Simulation summary

Crystal  Space group  System  Functional  Remark  Result  expt.
hexagonal Fe3Sn  -  -1% uniaxial strain parallel to [1-100]  PET-OMat-S (machine-learned potential)  -  energy relative to the unstrained cell 0.650 meV/atom; uniaxial stress, positive in tension -1.486 GPa  -
C16H16Au2Cl4CuN10  C2/m  -  r2SCAN+rVV10  -  field gradient Vzz (Cu) -13.7 ×10²¹ V/m²; field gradient's asymmetry (Cu) 0.37; quadrupole coupling size (Cu) 73.0 MHz; highest NQR line (Cu) 37.4 MHz  -
MnAlIrO6  P-31c  -  r2SCAN+U  -  rms displacement along one axis at 0 K (Mn) 0.035 Å; rms displacement along one axis at 0 K (Al) 0.044 Å; rms displacement along one axis at 0 K (Ir) 0.024 Å; rms displacement along one axis at 0 K (O) 0.051 Å  -
PtAuZn2  I4/mmm  -  r2SCAN  -  field gradient Vzz (Zn) -2.28 ×10²¹ V/m²; field gradient's asymmetry (Zn) 0.00; quadrupole coupling size (Zn) 6.73 MHz; highest NQR line (Zn) 2.02 MHz  -
Cs2Rb6K6Si4Te3F24  I4mm  -  r2SCAN  -  bulk modulus 18 GPa  -
Lu5Ge3  P6_3/mcm  -  r2SCAN  -  energy of formation -0.9 eV/atom  formation enthalpy -745 kJ/mol (at 298 K)
C95H5 glass (at.%, mass density 3.389 g cm⁻³)  -  -  r2SCAN+rVV10  a learned potential made the glass; the glass is under strong stress  harmonic heat capacity (500 K) 1.17 J/(g K); harmonic heat capacity (600 K) 1.38 J/(g K)  -
Zr2Ti3Ge4  P21/c  -  r2SCAN  -  density 6.67 g/cm³; energy above competing phases -81 meV/atom; cohesive energy 5.44 eV/atom; states at Fermi level 0.61 per eV per atom  -
cesium manganese triiodide (CsMnI3)  P6_3/mmc  -  r2SCAN+U+rVV10  -  field gradient Vzz (Cs) 2.27 ×10²¹ V/m²; field gradient's asymmetry (Cs) 0.00; quadrupole coupling size (Cs) 0.188 MHz; highest NQR line (Cs) 0.040 MHz; field gradient Vzz (Mn) -0.069 ×10²¹ V/m²; field gradient's asymmetry (Mn) 0.08  -
SrSn2  P-3m1  -  r2SCAN  -  bulk modulus 39 GPa  -
Fe2InB2  Cmmm  -  PBEsol  not the ground state  lowest optical phonon at the zone centre (negative if imaginary) 95.38 cm⁻¹  -
Si22Sb40Se38 glass  -  -  r2SCAN with HSE06's shift  a learned potential made the glass  refractive index at 1550 nm 3.837  -